Calculated properties

* Au3 La3 Sb4 in I-43d: r²SCAN+rVV10, harmonic, at constant volume harmonic heat capacity at 298 K by r2SCAN 244 J/(mol K)
* As1 Ga1: PBEsol mean linear thermal expansion coefficient at 300 K 6.193 10⁻⁶/K, mean Grüneisen parameter at 300 K 0.755, heat capacity at constant pressure at 300 K 46.70 J/(mol K), entropy at 298.15 K 66.06 J/(mol K) [observed: linear thermal expansion coefficient = 5.8 10⁻⁶/K (undoped), Grüneisen parameter = 0.72 (298 K), heat capacity = 50.6 J/(mol K) (zincblende, 300 K), standard entropy = 64.2 J/(mol K) (298 K)]
* Cd1 Ni3 Zn2 in P4/mmm: a learned potential, harmonic, on a structure that the potential relaxed and DFT didn't ratio of the lowest phonon gap's upper edge to its lower (1 if there is no gap) by a learned potential 1, zero-point energy by a learned potential 31.2 meV per atom, vibrational entropy at 298 K by a learned potential 196.2 J/(mol K)
* Ag: PET-OMAD-S (machine-learned potential) mean linear thermal expansion coefficient at 300 K 16.81 10⁻⁶/K, mean Grüneisen parameter at 300 K 2.338, heat capacity at constant pressure at 300 K 25.10 J/(mol K), entropy at 298.15 K 40.65 J/(mol K) [observed: linear thermal expansion coefficient = 18.9 10⁻⁶/K (298 K, CRC Handbook value), Grüneisen parameter = 2.4 (fcc, 298 K, from expansion, compressibility and heat capacity), heat capacity = 25.3 J/(mol K) (fcc, 298 K), standard entropy = 42.56 J/(mol K) (298.15 K)]
* Pd in Fm-3m: PBEsol mean linear thermal expansion coefficient at 300 K 10.28 10⁻⁶/K, mean Grüneisen parameter at 300 K 2.211, heat capacity at constant pressure at 300 K 25.60 J/(mol K), entropy at 298.15 K 35.89 J/(mol K) [observed: linear thermal expansion coefficient = 11.8 10⁻⁶/K (273 to 373 K), Grüneisen parameter = 2.26, heat capacity = 25.8 J/(mol K) (fcc, 293 K), standard entropy = 9.05 cal/(mol K) (298 K)]
* Cu: PBEsol mean linear thermal expansion coefficient at 300 K 13.75 10⁻⁶/K, mean Grüneisen parameter at 300 K 2.041, heat capacity at constant pressure at 300 K 24.19 J/(mol K), entropy at 298.15 K 30.98 J/(mol K) [observed: linear thermal expansion coefficient = 16.6 10⁻⁶/K (fcc, 298 K), Grüneisen parameter = 1.96 (fcc, 298 K, from expansion, compressibility and heat capacity), heat capacity = 24.4 J/(mol K) (298.15 K, evaluated compilation), standard entropy = 8 cal/(mol K) (298 K, heat capacity integration)]
* Pd3 Rb2 S4 in Fmmm, element: Rb: r²SCAN, harmonic ratio of the lowest phonon gap's upper edge to its lower (1 if there is no gap) by r2SCAN 1.21, zero-point energy by r2SCAN 32.3 meV per atom, vibrational entropy at 298 K by r2SCAN 326.7 J/(mol K), mean frequency of Rb's vibrations by r2SCAN 61 cm⁻¹, mean force constant of Rb by r2SCAN 20 N/m, root-mean-square displacement of Rb along one axis at 0 K by r2SCAN 0.0589 Å
* ScPtZn in Cmcm: r²SCAN, harmonic ratio of the lowest phonon gap's upper edge to its lower (1 if there is no gap) by r2SCAN 1.14, zero-point energy by r2SCAN 27.8 meV per atom, vibrational entropy at 298 K by r2SCAN 108.3 J/(mol K)